First-principles data

crystal	space group	system	observed	functional	result
Cu2TiIn	P63/mmc	-	-	DFT-r2SCAN	energy above the convex hull 48 meV/atom; E_coh per atom 3.83 eV per atom; DOS at the Fermi level 0.40 per eV per atom; unrenormalized Sommerfeld coefficient γ_0 3.80 mJ/(mol K²); crystallographic density D_x 7.80 g cm⁻³
Ca3Pt2Ag	Cmmm	-	-	DFT-r2SCAN	energy above the convex hull 36 meV/atom; E_coh per atom 4.16 eV per atom; DOS at the Fermi level 0.28 per eV per atom; unrenormalized Sommerfeld coefficient γ_0 3.96 mJ/(mol K²); crystallographic density D_x 7.77 g cm⁻³; formation energy per atom including spin-orbit coupling -0.701 eV per atom
BaAg(CO3)2	C2/c	-	-	DFT-r2SCAN	vibrational contribution to the entropy at 50 K 28 J/(mol K); vibrational contribution to the entropy at 100 K 77 J/(mol K); vibrational contribution to the entropy at 200 K 160 J/(mol K); vibrational contribution to the entropy at 298 K 221 J/(mol K); vibrational contribution to the entropy at 600 K 352 J/(mol K); vibrational contribution to the entropy at 1000 K 466 J/(mol K)
ZnSnO2F2	Pmma	element: Sn	-	r2SCAN, harmonic, at constant volume	harmonic heat capacity at 298 K by r2SCAN 120.0 J/(mol K)
MgScSe2	P-3m1	-	-	DFT-r2SCAN	energy above the convex hull 38 meV/atom; E_coh per atom 4.32 eV per atom; DOS at the Fermi level 0.35 per eV per atom; unrenormalized Sommerfeld coefficient γ_0 3.36 mJ/(mol K²); crystallographic density D_x 4.61 g cm⁻³
MgZr2In3	Cmmm	-	-	DFT-r2SCAN	energy above the convex hull 0.0 meV/atom; E_coh per atom 3.78 eV per atom; DOS at the Fermi level 0.39 per eV per atom; unrenormalized Sommerfeld coefficient γ_0 5.52 mJ/(mol K²); crystallographic density D_x 7.01 g cm⁻³
Co4GaAl3	Pmmm	-	-	DFT-r2SCAN	energy above the convex hull 0.0 meV/atom; E_coh per atom 4.52 eV per atom; DOS at the Fermi level 0.19 per eV per atom; unrenormalized Sommerfeld coefficient γ_0 3.60 mJ/(mol K²); crystallographic density D_x 7.01 g cm⁻³
WCo3	Pmmn	(100) face, 4.0 Å slab	-	PBEsol+DMFT	electronic heat capacity coefficient 35.396 mJ/(mol K²)
Mo15S19	P63/m	-	-	DFT-r2SCAN	energy above the convex hull 73 meV/atom; E_coh per atom 4.88 eV per atom; DOS at the Fermi level 0.52 per eV per atom; unrenormalized Sommerfeld coefficient γ_0 42.2 mJ/(mol K²); crystallographic density D_x 4.81 g cm⁻³
Mo4Co3Ni3	P3m1	-	-	PBEsol+DMFT	electronic heat capacity coefficient 90.87 mJ/(mol K²)
TiPt2Cu	I4/mmm	-	-	DFT-r2SCAN	energy above the convex hull 0.0 meV/atom; E_coh per atom 5.81 eV per atom; DOS at the Fermi level 0.43 per eV per atom; unrenormalized Sommerfeld coefficient γ_0 4.04 mJ/(mol K²); crystallographic density D_x 14.63 g cm⁻³; formation energy per atom including spin-orbit coupling -0.806 eV per atom
CeRuIn2	Cmcm	-	-	DFT-r2SCAN	energy above the convex hull 0.0 meV/atom; E_coh per atom 4.34 eV per atom; DOS at the Fermi level 0.54 per eV per atom; unrenormalized Sommerfeld coefficient γ_0 5.04 mJ/(mol K²); crystallographic density D_x 8.70 g cm⁻³
bixbyite In2O3	-	-	volume = 12.94 Å³/atom (diffraction), density = 7040 kg/m³ (cubic), bulk modulus = 184 GPa (powder, synchrotron XRD in diamond anvil cell at room temperature), heat capacity = 94 J/(mol K) (323 K)	DFT-r2SCAN	average atomic volume at 300 K 13.23 Å^3/atom; ρ(300 K) 6.97 g cm⁻³; bulk modulus K_0 in the static approximation 169 GPa; bulk modulus of elasticity at 0 K 165 GPa; bulk modulus of elasticity at 300 K 163 GPa; isobaric heat capacity at 300 K 100.5 J/(mol K)
K2EuWO4(PO4)	Ibca	-	-	r2SCAN, quasi-harmonic to first order, at constant pressure, with the electrons' part, if any	C_p(300 K) from r2SCAN 244 J/(mol K)
Ta3Zn	P4/mmm	-	-	DFT-r2SCAN	energy above the convex hull 75 meV/atom; E_coh per atom 6.34 eV per atom; DOS at the Fermi level 0.78 per eV per atom; unrenormalized Sommerfeld coefficient γ_0 7.32 mJ/(mol K²); crystallographic density D_x 14.88 g cm⁻³; formation energy per atom including spin-orbit coupling -0.004 eV per atom
Mn2Al3In	Fmmm	-	-	PBEsol+DMFT	electronic heat capacity coefficient 86.34 mJ/(mol K²)
Ti2CoNiPt2Zn2	P-4m2	-	-	DFT-r2SCAN	energy above the convex hull 0.0 meV/atom; E_coh per atom 4.77 eV per atom; DOS at the Fermi level 0.49 per eV per atom; unrenormalized Sommerfeld coefficient γ_0 9.28 mJ/(mol K²); crystallographic density D_x 11.11 g cm⁻³; formation energy per atom including spin-orbit coupling -0.633 eV per atom
Cd2SnAs4	Pnma	-	-	r2SCAN+rVV10	heat capacity C_v at 50 K 70.7 J/(mol K); heat capacity C_v at 100 K 123.2 J/(mol K); heat capacity C_v at 200 K 158.2 J/(mol K); heat capacity C_v at 298 K 166.6 J/(mol K); heat capacity C_v at 600 K 172.9 J/(mol K); heat capacity C_v at 1000 K 173.6 J/(mol K)
HfNi3	Pm-3m	element: Ni	-	r2SCAN, harmonic	r2SCAN ratio of the top to the bottom of the first phonon gap (1 if gapless) 1; zero-point energy (r2SCAN) 33.5 meV/atom; phonon entropy at 298 K calculated with r2SCAN 122.8 J/(mol K); nickel phonon band centre ω_av (r2SCAN) 197 cm^-1; ⟨F⟩_Ni (r²SCAN) 140 N/m; RMS displacement of Ni along one axis at 0 K (r2SCAN) 0.0398 Å
CsCl-type TiCo	-	-	-	PBEsol+DMFT	electronic heat capacity coefficient 10.732 mJ/(mol K²)
PtSnSb	P21/c	-	-	DFT-r2SCAN	energy above the convex hull 0.0 meV/atom; E_coh per atom 4.32 eV per atom; DOS at the Fermi level 0.32 per eV per atom; unrenormalized Sommerfeld coefficient γ_0 2.28 mJ/(mol K²); crystallographic density D_x 10.24 g cm⁻³; formation energy per atom including spin-orbit coupling -0.474 eV per atom
La4Bi2N	P21/m	-	-	r2SCAN+rVV10	energy above the convex hull 73 meV/atom; E_coh per atom 5.02 eV per atom; DOS at the Fermi level 0.58 per eV per atom; unrenormalized Sommerfeld coefficient γ_0 9.59 mJ/(mol K²); crystallographic density D_x 7.44 g cm⁻³; formation energy per atom including spin-orbit coupling -1.181 eV per atom
BaZn	Pm-3m	-	-	DFT-r2SCAN	energy above the convex hull 31 meV/atom; E_coh per atom 1.91 eV per atom; DOS at the Fermi level 0.72 per eV per atom; unrenormalized Sommerfeld coefficient γ_0 3.40 mJ/(mol K²); crystallographic density D_x 4.96 g cm⁻³
V3Se4	P63/m	-	-	PBEsol+DMFT	electronic heat capacity coefficient 32.606 mJ/(mol K²)
HfPd2In	P4/mmm	-	-	PBEsol+DMFT	electronic heat capacity coefficient 4.740 mJ/(mol K²)
LaCeTh2N4	P2/m	-	-	DFT-r2SCAN	energy above the convex hull 6 meV/atom; E_coh per atom 6.58 eV per atom; DOS at the Fermi level 0.41 per eV per atom; unrenormalized Sommerfeld coefficient γ_0 7.68 mJ/(mol K²); crystallographic density D_x 9.45 g cm⁻³; formation energy per atom including spin-orbit coupling -1.710 eV per atom
YScOsO6	P-31c	-	-	DFT-r2SCAN	energy above the convex hull 44 meV/atom; E_coh per atom 6.32 eV per atom; DOS at the Fermi level 0.39 per eV per atom; unrenormalized Sommerfeld coefficient γ_0 8.19 mJ/(mol K²); crystallographic density D_x 6.11 g cm⁻³; formation energy per atom including spin-orbit coupling -2.623 eV per atom
SnSi5	Cmc21	-	-	DFT-r2SCAN	lowest optical-branch frequency at the BZ center (negative for an imaginary mode) 44.67 cm^-1; average linear thermal expansion coefficient at 300 K 2.430 10⁻⁶/K; average Grüneisen parameter at 300 K 0.361; constant-pressure heat capacity at 300 K 125.28 J/(mol K); S_298.15 142.80 J/(mol K)
Ti2Co3Ir3	R-3m	2 + 2 superlattice	-	PBEsol+DMFT	electronic heat capacity coefficient 38.296 mJ/(mol K²)
V2W	C2/m	-	-	PBEsol+DMFT	electronic heat capacity coefficient 9.753 mJ/(mol K²)
ZrNbO4F	P2221	-	-	DFT-r2SCAN	heat capacity C_v at 50 K 21.7 J/(mol K); heat capacity C_v at 100 K 60.2 J/(mol K); heat capacity C_v at 200 K 109.9 J/(mol K); heat capacity C_v at 298 K 134.4 J/(mol K); heat capacity C_v at 600 K 161.7 J/(mol K); heat capacity C_v at 1000 K 169.4 J/(mol K)
InAl2P2As	Cm	-	-	PET-OMAD-S (machine-learned potential)	lowest optical-branch frequency at the BZ center (negative for an imaginary mode) 72.64 cm^-1; average linear thermal expansion coefficient at 300 K 3.339 10⁻⁶/K; average Grüneisen parameter at 300 K 0.450; constant-pressure heat capacity at 300 K 131.22 J/(mol K); S_298.15 167.70 J/(mol K)